Calculated properties

FeBr4 (Cmmm); rev-vdW-DF2; maximum site-projected spin moment: 1.907 μB
Cr<sub>3</sub>Sn<sub>2</sub>Te<sub>8</sub> (C2/m, No. 12); DFT-HSE06; maximum site-projected spin moment: 3.370 μB
B<sub>4</sub>Fe<sub>3</sub>O<sub>12</sub>Y (R32, No. 155), at 16 GPa; DFT-PBEsol; maximum site-projected spin moment: 4.045 μB
CoF<sub>6</sub>Na (R-3, No. 148), on the lattice of NaIrF6; DFT-HSE06; maximum site-projected spin moment: 1.708 μB
ClEuF (P4/nmm, No. 129), +1% uniaxial strain along [001]; PBEsol+SOC; maximum site-projected spin moment: 6.639 μB; max. abs. orbital moment on a single atom: 0.055 μB
BaMnFeAs2 (I-4m2), neutral Fe vacancy, 25-atom cell; DFT-r2SCAN; maximum site-projected spin moment: 3.893 μB
Ag<sub>2</sub>Br<sub>6</sub>Ru (R-3, No. 148); r2SCAN+rVV10; maximum site-projected spin moment: 1.145 μB
MnO<sub>2</sub>S<sub>2</sub>Sr<sub>2</sub>Zn (P3m1, No. 156); N12-SX; maximum site-projected spin moment: 4.317 μB; median energy of optical transitions: 8.087 eV
MnNiO<sub>6</sub>Sc<sub>2</sub> (P2<sub>1</sub>/c, No. 14); DFT-HSE06; maximum site-projected spin moment: 3.016 μB
F<sub>4</sub>Tl<sub>2</sub>V (I4/mmm, No. 139); DFT-HSE06; maximum site-projected spin moment: 2.693 μB
Br<sub>3</sub>Fe (R-3, No. 148), at 0.5 GPa; LAK; maximum site-projected spin moment: 3.935 μB [observed: Br3Fe (R-3) at ambient pressure: ordered moment 4.9 μB (single crystal, for Fe, 4.8 K, single-crystal neutron diffraction)]
Ba3CaFeRuO9 (P3m1); v2-sregTM; maximum site-projected spin moment: 2.233 μB